Calculated properties

Crystal, Symmetry, System, Theory, Remark, Result
KAgH2, I-42d, -, r2SCAN meta-GGA, -, distance to the convex hull 38 meV per atom; atomization energy per atom 2.22 eV/atom; theoretical density 3.88 g/cm³
Ru₂FeNb, P4/mmm, -, r2SCAN meta-GGA, -, modulus of elasticity in shear 105 GPa; Young's modulus (Y) 274 GPa; Poisson's ratio σ 0.30; theoretical density 9.98 g/cm³; bulk modulus B 233 GPa; universal elastic anisotropy index 0.09
Ni₂PrGe₂, I4/mmm, -, r2SCAN meta-GGA, -, theoretical density 7.93 g/cm³; decomposition energy ΔE_d (compound minus competing phases) -48 meV per atom; total density of states (TDOS) at E_F 0.68 per eV per atom
Rb₃CrO₈, I4̄2m, -, r2SCAN meta-GGA, -, mean combined spin moment of each Cr atom and the polarization it induces 1 μB
Bi₃NiBa₅, P6₃/mcm, -, r2SCAN meta-GGA, -, ΔH_f -0.8 eV/atom
Al₂ZnGeN₄, Pmn2₁, "bands: hse06, direction: fastest, kelvin: 300, field: 100, length: 50", ensemble Monte Carlo (on r2SCAN's valleys corrected by HSE06), -, electron peak velocity v_peak 2.75 10⁷ cm/s; E-field to attain 90% of max. electron velocity 210 kV/cm; electron peak-velocity field 300 kV/cm; percentage fall in electron velocity from its maximum on doubling the field 32 %; electron v_d (100 kV/cm) 1.94 10⁷ cm/s; ensemble-averaged electron energy at a field strength of 100 kV/cm 0.083 eV
BaN₂F, Pmmn, -, r2SCAN meta-GGA, -, "L* value 14; colour parameter a* 0.00; b* value -17; CIE 1976 a,b chroma 17"
Ga₂Ca₃O₆, I4/mmm, holes, r2SCAN + SOC, -, "Seebeck coefficient (1e+18 cm⁻³ doping, 600 K) 627 μV K⁻¹; Seebeck coefficient (1e+19 cm⁻³ doping, 600 K) 429 μV K⁻¹; Seebeck coefficient (1e+20 cm⁻³ doping, 600 K) 235 μV K⁻¹; Seebeck coefficient (1e+21 cm⁻³ doping, 600 K) 99 μV K⁻¹"
Zn₆YCa₅, Cmmm, -, r2SCAN meta-GGA, -, elastic constant C44 36.5 GPa; elastic constant C55 36.6 GPa; elastic constant C66 17.7 GPa
Al₂CaSr₅O₈F₂, Fmm2, "Ho substitutional on Ca (Ho_{Ca}), optimal growth conditions for forming the defect", r2SCAN with HSE06 band edges, further charges may be stable, midgap formation energy -0.32 eV
In₂MgI₆, R3, -, r2SCAN+rVV10, -, ΔH_f -0.7 eV/atom
BaMgSi, Pnma, at 600 K, r2SCAN meta-GGA, -, 50% quantile of the κ_L-weighted phonon frequency distribution 43 cm-1; 90% quantile of the κ_L-weighted phonon frequency distribution 151 cm-1
WLiSb₂O₈, Cmmm, -, r2SCAN+U, -, "b-axis hole mass m_h,b 1.9 m_e; m*_h,a 4.2 m_e; effective hole mass along the crystallographic c axis 12 m_e"
Mn₂YLaSi₂, P4mm, -, r2SCAN meta-GGA, -, principal component of the electric field gradient at the manganese site -0.27 ×10²¹ V/m²; asymmetry parameter of the electric field gradient at Mn 0.84; magnitude of the Mn quadrupole coupling constant 2.16 MHz; highest Mn NQR frequency 0.587 MHz
PbSnO₂, P4mm, superlattice with a 1 + 1 repeat, r2SCAN+D3(BJ), -, mean atomic volume 18 Å3/atom
TaAl₂C₂, Immm, 4.5 GPa, r2SCAN+SOC, -, mean atomic volume 12 Å3/atom
cation-ordered rock-salt Li₃NbO₄(100) grown on cubic ZrOS(100), -, -, r2SCAN+rVV10, -, separation work 1.49 J m⁻²; minimum interfacial distance 1.95 angstrom; interface dipole Δ -0.21 eV
Ni₅Sc₉Ge₈, Immm, -, r2SCAN meta-GGA, -, one-dimensional rms displacement of Sc atoms at 298 K 0.080 angstrom; one-dimensional rms displacement of Ni atoms at 298 K 0.091 angstrom; one-dimensional rms displacement of Ge atoms at 298 K 0.077 angstrom
TlNaO₂, R3m, -, SOGGA, -, softest optical mode frequency at q = 0 (negative if unstable) 101.3 cm-1
ordered ZnTe₀.₅Se₀.₅, I4̄2d, Se vacancy (V_{Se}), r2SCAN+rVV10 with HSE06 band edges, further charges may be stable, (2+/0) transition level above the valence band 0.90 eV; (2+/0) transition level below the conduction band 1.39 eV; (0/2−) transition level above the valence band 1.70 eV; (0/2−) transition level below the conduction band 0.59 eV
hexagonal Hf₅Al₃N(101̄0) grown on tetragonal Sr₂Nb₅O₉(001), -, -, r2SCAN+rVV10, -, separation work 1.71 J m⁻²; minimum interfacial distance 1.90 angstrom; ΔΦ (Hf₅Al₃N relative to Sr₂Nb₅O₉) 1.75 eV
Rb₂IBr₈, P1̄, -, r2SCAN+rVV10 shifted to the HSE06 gap, -, lowest photon energy with direct absorption coefficient α_dir ≥ 10 μm⁻¹ 0.77 eV; ideal solar conversion efficiency of a 0.5 micron thick PV cell without phonon-assisted absorption 22.8 %
InSbS, Cm, -, r2SCAN and r2SCAN+rVV10, signs depend on the cell's orientation, ionic part of the EO coefficient r33 -3.46 pm/V; ionic part of the EO coefficient r51 -4.84 pm/V; ionic part of the EO coefficient r42 -3.21 pm/V; ionic part of the EO coefficient r21 -2.94 pm/V; ionic part of the EO coefficient r13 -1.39 pm/V; ionic part of the EO coefficient r23 -2.15 pm/V
Nb₃AgO₈, Ibam, "Yb substitutional on Ag (Yb_{Ag}), μ_i fixed by the host's decomposition phases", r2SCAN with HSE06 band edges, further charges may be stable, charge-state +1 formation energy (E_F at the VB maximum) -0.37 eV
kesterite ZnAg₂GeS₄, -, -, r2SCAN meta-GGA, -, pressure coefficient dω/dp of the highest optical phonon 7.5 cm-1/GPa; Gruneisen parameter of the highest phonon mode 1.32; min. Grüneisen γ (modes ≥ 50 cm-1) 0.8; B 66 GPa
La4GeSb2Te, P2/m, -, r2SCAN+rVV10, -, plasma energy 1.43 eV; √⟨v_F²⟩ 4.52 ×10⁵ m/s; ρ_0λ product 118 ×10⁻¹⁶ Ω m²; lowest Drude plasma frequency 1.37 eV; largest principal plasma frequency 1.48 eV; best-axis ρλ 113 ×10⁻¹⁶ Ω m²
Al₂Mg₂₅O₂₈, R3̄m, -, "a hybrid's calculation of manganese's light (HSE06 ΔSCF on r2SCAN+U's structure, scaled to measurement)", -, E_em(Mn²⁺) 1.94 eV
Pt₆ZrSi₄, P6̄m2, -, HSE06 hybrid DFT, -, ΔH_f -0.9 eV/atom
AlCoMnTa, F4̄3m, holes, r2SCAN + SOC, "The undoped crystal's own electrons and holes change the coefficient by 10 μV/K or more up to 10¹⁹ per cm³ at 600 K and up to 10²⁰ at 900 K, and the second set's often at heavier doping and lower temperature too. Those values hang on the gap, and on giving electrons and holes the same relaxation time. HSE06 gives these bands a gap of 1.33 eV", "Seebeck coefficient (1e+18 cm⁻³ doping, 600 K) 141 μV K⁻¹; Seebeck coefficient (1e+19 cm⁻³ doping, 600 K) 360 μV K⁻¹; Seebeck coefficient (1e+20 cm⁻³ doping, 600 K) 311 μV K⁻¹; Seebeck coefficient (1e+21 cm⁻³ doping, 600 K) 151 μV K⁻¹"
Fr2ZrW3O12, C2, "W vacancy, site 2b at 0 0.48 0.5", r2SCAN with HSE06 band edges, further charges may be stable, (+/−) transition level above the valence band 2.08 eV; (+/−) transition level below the conduction band 2.30 eV; (−/4−) transition level above the valence band 2.46 eV; (−/4−) transition level below the conduction band 1.92 eV
orthorhombic Co₂Si(101) grown on tetragonal Nb₃B₂(111), -, -, r2SCAN+rVV10, -, separation work 5.05 J m⁻²; minimum interfacial distance 1.98 angstrom; ΔΦ (Co₂Si relative to Nb₃B₂) 0.82 eV
ZrSe₁.₈₇₅S₁.₁₂₅, P2₁/m, random alloy, r2SCAN+rVV10, -, alloy formation energy relative to the end members 10.3 meV per atom; solid-solution interaction parameter W 0.059 eV per shared site; theoretical density 4.97 g/cm³; excess volume over the linear Vegard interpolation between end members 0.6 %